{"formula": "CuPdIrS4", "sg": "Imma", "xc": "r²SCAN", "copper electric field gradient (Vzz) [×10²¹ V/m²]": -0.90, "Cu quadrupolar asymmetry parameter ηQ": 0.74, "Cu quadrupolar coupling constant CQ (absolute value) [MHz]": 4.80, "highest ν_NQR(Cu) [MHz]": 2.61}
{"formula": "AlInAg₂O₄", "sg": "P-3m1", "case": "T/K = 300", "xc": "r²SCAN", "frequency below which phonons contribute 50% of κL in 100 nm grains [cm⁻¹]": 120, "frequency below which phonons contribute 90% of κL in 100 nm grains [cm⁻¹]": 255}
{"formula": "paracostibite (cobalt sulfoantimonide)", "xc": "HSE06", "computed lowest direct bandgap [eV]": 1.34, "computed band gap with SOC [eV]": 1.32, "expt.": "band gap 0.69 eV (polycrystal, Arrhenius slope of the intrinsic resistivity above 700 K), band gap 0.5 eV (pararammelsbergite type, thermal gap, from data above 600 K, resistivity vs temperature)"}
{"formula": "La2CuAl", "sg": "Imm2", "xc": "r²SCAN", "bare conduction-electron plasma energy Ep [eV]": 4.03, "minimum unscreened plasma energy over polarizations [eV]": 3.54, "lowest plasmon frequency [eV]": 11.54, "localized surface plasmon resonance quality factor −ε1/ε2 at 633 nm": 0.35, "fraction of incident sunlight absorbed by an opaque specimen [%]": 36, "VLT (10 nm film) [%]": 24}
{"formula": "In₅AgSe₈", "sg": "P-42m", "xc": "r2SCAN+SOC", "remark": "The undoped crystal's own electrons and holes change the coefficient by 10 μV/K or more up to 10¹⁸ per cm³ at 600 K and up to 10¹⁹ at 900 K, and the second set's often at heavier doping and lower temperature too. Those values, of which some even have their sign reversed, hang on the gap, and on giving electrons and holes the same relaxation time. r2SCAN usually makes a gap too narrow. HSE06 gives these bands a gap of 1.18 eV", "S (undoped, 600 K) [uV/K]": -401, "S (undoped, 900 K) [uV/K]": -262}
{"formula": "perovskite bismuth indate", "sg": "Pna2₁", "case": "one bismuth and one indium atom with their lattice sites swapped, charge: 0", "xc": "r²SCAN", "formation energy of a close antisite pair [eV]": 1.35}
{"formula": "ε-Ti2N", "sg": "P42/mnm", "xc": "r²SCAN", "root-mean-square Fermi velocity [×10⁶ m/s]": 0.40, "electron–phonon coupling-weighted log-average phonon energy ħω_log [meV]": 34, "Allen–Dynes root-mean-square phonon frequency ω2 [meV]": 41, "electron-phonon coupling constant λ times mean square phonon energy [meV²]": 610, "phonon energy ħω where cumulative λ(ω) reaches λ/2 [meV]": 32, "high-energy cut-off of the phonon spectrum [meV]": 80}
{"formula": "NaAlGeO4", "sg": "I-4", "xc": "evGW0@PBEsol", "computed VBM–CBM gap [eV]": 7.4}
{"formula": "TiVCu", "sg": "P4/nmm", "xc": "r²SCAN", "ρ × λ (worst axis) [×10⁻¹⁶ Ω m²]": 38.0}
{"formula": "antifluorite dipotassium hexabromorhenate", "sg": "Fm-3m", "xc": "r2SCAN+rVV10", "absolute value of the spin moment μS at the Re site (SOC included) [μB]": 1.91}
{"formula": "Sr2GeO4", "sg": "Fddd", "xc": "r²SCAN", "dν/dP of the highest-wavenumber mode [cm-1/GPa]": 6.0, "mode Grüneisen parameter of the highest-frequency phonon": 0.69, "minimum mode Grüneisen parameter γ_min (ω ≥ 50 cm-1)": -1.8, "elastic bulk modulus [GPa]": 85}
{"formula": "VMn₂O₅", "sg": "Pnma", "case": "temperature: 300, grain: 50", "xc": "r2SCAN+U", "4-phonon to total scattering rate ratio τ_4ph⁻¹/τ_tot⁻¹ for heat-carrying modes (phonon BTE, r2SCAN+U, 300 K) [%]": 9.8, "thermal-conductivity-weighted median phonon mean free path Λ50 at 300 K (Boltzmann transport, r2SCAN with Hubbard U) [nm]": 17.2, "fraction of bulk lattice thermal conductivity retained at a grain size of 50 nm (300 K, r2SCAN+U) [%]": 76.5}
{"formula": "SnPb₃Te₄", "sg": "Pm-3m", "xc": "HSE06+SOC", "S (undoped, 300 K) [uV/K]": 6, "S (undoped, 600 K) [uV/K]": -35, "S (undoped, 900 K) [uV/K]": -39}
{"formula": "AuAgZn2", "sg": "Fm-3m", "case": "on the lattice of ScAgZn2", "xc": "r²SCAN", "average nearest-neighbor distance ⟨dNN⟩ [Å]": 2.770, "average distance from the Au site to its 8 nearest neighbors [Å]": 2.770}
{"formula": "Zn₂Na₂SbAs", "sg": "P-4m2", "xc": "PBEsol", "single-crystal elastic constant C11 [GPa]": 64.90, "single-crystal elastic constant C12 [GPa]": 37.28, "single-crystal elastic constant C13 [GPa]": 25.59, "single-crystal elastic constant C33 [GPa]": 78.30, "single-crystal elastic constant C44 [GPa]": -1.79}
{"formula": "TmRhGe", "sg": "Pnma", "xc": "r²SCAN", "elastic constant C44 [GPa]": 77.1, "elastic constant C55 [GPa]": 62.5, "elastic constant C66 [GPa]": 70.3}
{"formula": "WTlBr₆", "sg": "C2/c", "xc": "r2SCAN+U+rVV10", "E_above_hull [meV atom⁻¹]": 12, "density [g cm⁻³]": 5.70}
{"formula": "Th2ZrNbSb2", "sg": "Immm", "xc": "r²SCAN", "G [GPa]": 42, "Young's modulus [GPa]": 112}
{"formula": "CsRb4K3F8", "sg": "R-3m", "xc": "r²SCAN", "E_above_hull [meV atom⁻¹]": 19, "atomisation energy per atom [eV per atom]": 3.70, "density [g cm⁻³]": 3.56}
{"formula": "Sn₂ZnMnO₆", "sg": "R3", "xc": "HSE06", "lowest optical-branch frequency at the BZ center (negative for an imaginary mode) [cm⁻¹]": 118.7}
{"formula": "Zn₄ScCa", "sg": "Pmmm", "case": "+2% (001) biaxial strain", "xc": "r2SCAN+D3(BJ)", "N(E) within ~0.2 eV of EF [states/eV per atom]": 0.529, "elastic strain energy [meV atom⁻¹]": 6.183, "mean in-plane normal stress in the tension-positive convention [GPa]": 2.601}
{"formula": "bixbyite diindium trioxide", "sg": "Ia-3", "case": "Mg_In–Sn_In", "xc": "HSE06", "binding energy Eb (EF at midgap, positive means attraction) [eV]": 0.41, "binding energy Eb (EF at the CBM, positive means attraction) [eV]": 0.41, "binding energy Eb (neutral defects, positive means attraction) [eV]": 2.25}
{"formula": "double perovskite OsInCa₂O₆", "case": "(001) slab, O termination above 2 Ca, from the bulk band edges", "xc": "HSE06", "E_vac − E_CBM [eV]": 2.0}
{"formula": "Nb₄TiTe₈", "sg": "P6₃/mmc", "xc": "r2SCAN+rVV10", "enthalpy of formation [eV per atom]": -0.6}
{"formula": "Mn₄Cu₃CeO₁₂", "sg": "Im-3", "xc": "r2SCAN+U", "enthalpy of formation [eV per atom]": -1.9}
{"formula": "Mn₄CrNb", "sg": "F-43m", "xc": "r²SCAN", "average Bader charge of Nb [e]": 0.73, "average Bader charge of Cr [e]": 0.43, "average Bader charge of Mn [e]": -0.29}
{"formula": "CoLa₂SrBaTe₂O₁₂", "sg": "R3", "xc": "OFR2", "remark": "doubtful: it includes the strain energy of another functional's geometry", "mixing energy relative to Ba₂La₂CoTe₂O₁₂ and Sr₂La₂CoTe₂O₁₂ in the R-3 structure [meV atom⁻¹]": 2.516}
{"formula": "BeZnS₂", "sg": "Cm", "case": "T/K = 300", "xc": "r²SCAN", "lattice thermal conductivity along the a axis within a single 100 nm grain [W/m·K]": 5.4, "intragrain lattice thermal conductivity along b for a grain size of 100 nm [W/m·K]": 11, "intragrain lattice thermal conductivity along c for a grain size of 100 nm [W/m·K]": 6.1}
{"formula": "Föppl-structure dilithium peroxide", "case": "[11-20] axis strained uniaxially by -1.5%", "xc": "PBEsol", "lowest optical-branch frequency at the BZ center (negative for an imaginary mode) [cm⁻¹]": 131.5, "lattice thermal conductivity κ⊥ (normal to c) at 300 K [W/m·K]": 7.154}
{"formula": "GaCuHfGe", "sg": "P4/nmm", "xc": "r²SCAN", "germanium electric field gradient (Vzz) [×10²¹ V/m²]": 13.3, "Ge quadrupolar asymmetry parameter ηQ": 0.00, "Ge quadrupolar coupling constant CQ (absolute value) [MHz]": 63.0, "highest ν_NQR(Ge) [MHz]": 10.5}
{"formula": "FrKBr2", "sg": "R-3m", "xc": "HSE06", "computed VBM–CBM gap [eV]": 5.2}
{"formula": "HgAg₂GeSe₂S₂", "sg": "C2", "xc": "r2SCAN+rVV10", "minimum germanium–sulfur bond distance d_min [Å]": 2.22, "minimum germanium–selenium bond distance d_min [Å]": 2.39, "minimum silver–sulfur bond distance d_min [Å]": 2.47, "minimum mercury–selenium bond distance d_min [Å]": 2.62}